According to r2SCAN+U, CuOsF6 [#2] has a ΔEf of -1.88 eV atom⁻¹.
According to r2SCAN, LaPdAl11 [#12] has a real permittivity ε′ at 633 nm of -27 and a dielectric loss factor ε″ at 633 nm wavelength of 29.
According to r2SCAN+rVV10, CsCeTeSe [#164] has an E_hull of 11 meV/atom, a cohesive energy of the solid of 4.42 eV atom⁻¹, a ρ_calc of 5.21 g/cm^3 and a ΔHf (incl. SOC) of -1.813 eV atom⁻¹.
According to r2SCAN, CmCl3 [#176] has a computed smallest direct gap of 3.90 eV.
At the r2SCAN level, dimanganese phosphide [#129] shows an imaginary part of the dielectric constant due to interband transitions at 3 eV of 13 and an imaginary part of the dielectric constant due to interband transitions at 5 eV of 8.2.
At the r2SCAN level, MoCrCoIr [#47] shows an iridium 5d occupation number per atom of 7.9 and a centre of gravity of the occupied Ir 5d states with respect to the Fermi energy of -3.57 eV.
At the r2SCAN+rVV10 level, PtP2 (100) [Pa-3] on BaSnO3 (100) [Pm-3m] shows a work of separation per unit area of 2.50 J m⁻², a smallest cross-interface atomic separation of 1.59 angstrom and an interface dipole potential of 1.45 eV.
At the r2SCAN level, SrMgAu4Sn2 [#166] shows a ρλ product along the least favorable axis of 43.2 ×10⁻¹⁶ Ω m².
According to PBEsol, niobium diantimonide [#12] has a volume of 22.2 Å³/atom. Experimentally, it has a volume of 22.35 Å³/atom (diffraction).
At the r2SCAN level, Ag2GeSiS4 [#42] shows a softest optical mode frequency at q = 0 (negative if unstable) of 29.50 cm⁻¹, a ⟨ε∞⟩ of 7.364 and a static refractive index n(0) averaged over directions of 2.714.
At the r2SCAN level, La2RhPtSi4 [Amm2] shows a platinum 5d occupation number per atom of 8.9, a centre of gravity of the occupied Pt 5d states with respect to the Fermi energy of -4.52 eV, a silicon 3p occupation number per atom of 2.8 and a centre of gravity of the occupied Si 3p states with respect to the Fermi energy of -3.86 eV.
At the PBEsol level, a titanium-for-niobium substitution in NbVSb4 [#8] (1 in 6) shows a near-Fermi-level density of states (DOS, window half-width ≈ 0.4 eV) of 0.390 states/eV per atom.